Calculated properties

DFT-r2SCAN predicts that the Sc-Zr-Ru compound Sc2ZrRu3 (P4/mmm) has an unscreened Drude plasma energy of 6.38 eV, a smallest principal value of unscreened ħω_p of 6.32 eV, a ħω of the lowest plasmon of 11.52 eV, a solar absorptance α_s (opaque) of 44 %, a visible transmittance T_vis at a film thickness of 10 nm of 27 % and a width of the hyperbolic region of 0.00 eV.

DFT-PBEsol gives the cobalt platinum fluoride CoPtF6 (R-3) (-1.6% biaxial strain in the (10-10) plane) a lowest Γ-point phonon frequency excluding acoustic modes (imaginary reported as negative) of 139.8 cm^-1.

HISS gives ordered Ge0.2Sn0.8Se0.2Te0.8 (I4mm) a conduction-band effective mass of 0.18 m_e.

DFT-r2SCAN predicts that LaCdSbO (P4/nmm) has a formation energy of -1.92 eV per atom.

r2SCAN+rVV10 predicts that BaAgCmSe3 (Cmcm) has a calculated band gap of 1.73 eV.

rVV10 predicts that the osmium oxide OsO4 (I-42m) (at 6 GPa) has a lowest Γ-point phonon frequency excluding acoustic modes (imaginary reported as negative) of 169.1 cm^-1.

DFT-HSE06 predicts that HgAsP (Cm) has a calculated E_g^SOC of 0.00 eV.

DFT-r2SCAN predicts that RhSbSe (Pmn21) has a n(Rh 4d) per atom summed over filled states of 8.3, an occupied Rh 4d band centre relative to E_F of -2.93 eV, a n(Sb 5s) per atom summed over filled states of 1.6, an occupied Sb 5s band centre relative to E_F of -9.71 eV, a n(Sb 5p) per atom summed over filled states of 3.0 and an occupied Sb 5p band centre relative to E_F of -3.65 eV.

r2SCAN with spin–orbit coupling predicts that free carriers (electrons) in InCdPS (R3m) has a maximum power factor per unit relaxation time (PF/τ) at 300 K of 1.3 ×10¹⁰ W/(m K² s), a maximum power factor per unit relaxation time (PF/τ) at 600 K of 3.6 ×10¹⁰ W/(m K² s) and a maximum power factor per unit relaxation time (PF/τ) at 900 K of 6.5 ×10¹⁰ W/(m K² s).

r2SCAN+D3(BJ) gives C10H6Br2AgCl4N2 (P-1) (at 1 GPa) a V/N of 14.1 Å³/atom.

DFT-r2SCAN predicts that double perovskite IrZnLa2O6 has a VB effective density of states at 300 K of 2.1e+20 per cm³, a separation of the two highest valence bands in the VBM spin channel of 0.00 eV and an energy separation between the spin-up and spin-down valence-band maxima of 0.09 eV.

r2SCAN+rVV10 gives C8H7NO4S (P-1) a V/N of 9.8 Å³/atom. As measured, C8H7NO4S (P-1) has a volume of 10.22 Å³/atom (150 K, diffraction).